Calculations on Pb3V2O8 (lead orthovanadate) [R-3m, #166] with HSE06 yield a computed energy band gap of 4.3 eV.
With r2SCAN+rVV10, we obtain for molybdenum diselenide (0001) with a Cu3Sn(021) overlayer (remark: this method failed a lab check: work of separation) a work of separation per unit area of 0.52 J/m^2.
Calculations on MnAl2Si [P6_3/mmc, #194] with r2SCAN yield a perceptual lightness L* of 68, a redness (a*) of 2, a color parameter b* of -4 and a CIE 1976 a,b chroma of 5.
With r2SCAN+rVV10, we obtain for BiGaTiS5 [P-1, #2] a ρ of 4.45 g cm⁻³, an energy relative to competing phases of 58 meV atom⁻¹ and a cohesive energy of the solid of 4.14 eV per atom.
With r2SCAN, we obtain for ZrTi3N4 [Pm-3m, #221] a frequency-pressure slope of the highest phonon mode of 3.9 cm-1/GPa, a mode gamma of the highest-energy phonon of 1.73, a minimum of −∂ln ω_i/∂ln V over modes with ω_i ≥ 50 cm-1 of 1.24 and a B of 280 GPa.
As measured, CoV3O8 (alpha, orthorhombic Ibam) has an ordered moment of 3.53 μB (for Co, 5 K, single crystal neutron diffraction). Calculations on CoV3O8 [Iba2, #45] with r2SCAN+U (remark: the magnetic order is undecided) yield a site magnetic moment (max.) of 2.56 μ_B, a saturation magnetic polarisation J_s of 0.00 T and a FM stabilisation energy against the most favourable competing order of 0.0 meV per magnetic atom.
With r2SCAN, we obtain for Sc2SbTe(10-11) surface [P6_3/mmc, #194] a surface energy σ of 0.8 J/m^2.
With PBEsol, we obtain for the point defect In_Sn (site 2 of 3) in ZrMn6Sn6 [P6/mmm, #191] (1/18 substitution) a N(E) within ~0.4 eV of E_F of 0.577 states/eV per atom, a spin polarisation of the electronic states near the Fermi level of 0.19 %, a total spin moment per cell of 37.85 μ_B and a largest on-site spin moment of 2.293 μ_B.
With PBEsol, we obtain for RbBaSrO6I [R3, #146] a softest optical mode frequency at q = 0 (negative if unstable) of 79.68 cm⁻¹, an average ε_∞ of 3.227, a long-wavelength refractive index n_∞ averaged over polarisation directions of 1.796 and a signed birefringence (n_ε − n_ω) of -0.070.
With r2SCAN, we obtain for NaNbS6 [Cc, #9] an average LO phonon energy of 20 meV.
With r2SCAN+rVV10, we obtain for RbUOBr4 [C2/m, #12] a shortest U–O distance of 2.06 Å, a shortest U–Br distance of 2.73 Å and a shortest Rb–Br distance of 3.47 Å.
With r2SCAN, we obtain for TbRhZn [Pnma, #62] a stiffness coefficient c11 of 154 GPa, a stiffness coefficient c12 of 93.4 GPa, a stiffness coefficient c13 of 73.9 GPa, a stiffness coefficient c22 of 134 GPa, a stiffness coefficient c23 of 104 GPa and a stiffness coefficient c33 of 164 GPa.
Calculations on SrAl2SiO3N2 [P212121] with r2SCAN yield a stiffness coefficient c44 of 68.2 GPa, a stiffness coefficient c55 of 62.5 GPa and a stiffness coefficient c66 of 82.2 GPa.
Calculations on NaSrPu2Te4 [P2/m] with HSE06 yield a computed E_g (one spin channel) of 2.39 eV.
Calculations on CdZnAs4 [F222, #22] (temperature: 300) with derived from AMSET without the carriers' screening of phonons (r2SCAN's bands fitted to HSE06's, with spin-orbit coupling), and from the phonons' Boltzmann equation (r2SCAN+rVV10) yield a maximum p-type thermoelectric figure of merit at 900 K (κ_L scaled from 300 K) of 1.51.
Calculations on ZrAlB4 [P6/mmm, #191] with r2SCAN yield a heat of formation of -0.5 eV per atom.
With r2SCAN, we obtain for Mn3Fe [Pmmm, #47] (remark: not an altermagnet) a transport spin polarization for the optimal current direction of 0.00 %, a maximum altermagnetic spin splitting of 0.00 eV and an average altermagnetic spin splitting of 0.000 eV.
Calculations on FrSbCl4 [C2/m, #12] with HSE06 yield a computed direct band gap of 4.65 eV, a computed energy gap including spin-orbit interaction of 4.24 eV and a computed min. direct gap (incl. SOC) of 4.47 eV.
Calculations on WMo [P2_1/m, #11] with AM05 yield a N(E) within ~0.2 eV of E_F of 0.535 states/eV per atom, a mean Fermi velocity ⟨v_F⟩ of 7.323 10⁵ m/s and an energy relative to the Cmmm phase of 0.70 meV atom⁻¹.
Calculations on BaCa2Si6 [Immm, #71] with r2SCAN yield a principal component of the electric field gradient at the barium site of 1.86 ×10²¹ V/m², a Ba-site field-gradient asymmetry parameter of 0.50, a magnitude of the Ba quadrupole coupling constant of 10.6 MHz, a highest zero-field quadrupole resonance frequency of the Ba nuclei of 5.52 MHz, a principal component of the electric field gradient at the calcium site of 0.77 ×10²¹ V/m² and a Ca-site field-gradient asymmetry parameter of 0.40.
Calculations on BaIn2O4 [P2_1/c, #14] with r2SCAN+rVV10 yield a heat of formation of -2.2 eV per atom.
With r2SCAN, we obtain for LaPdCd [P-62m] a cell volume per atom of 24 Å³ per atom.
Calculations on Sr2FeN2 [C2/m] with r2SCAN (remark: without LO-TO splitting) yield a highest optical phonon frequency at Γ of 615 cm⁻¹.
Calculations on Pb2(C2O4)Cl2 [C2/m, #12] with r2SCAN yield a stiffness coefficient c46 of 0.3 GPa.